The measured electron affinity of sodium is 0.55 eV. What is the electron affinity of magnesium? It is zero or negative, since the atom doesn't bind an extra electron. Tables give the electron affinity of aluminum as 0.43 eV. Tables give the electron affinity of silicon as 1.39 eV. The electron affinity of the phosphorus atom is 0.75 eV. The electron affinity of sulfur is 2.08 eV.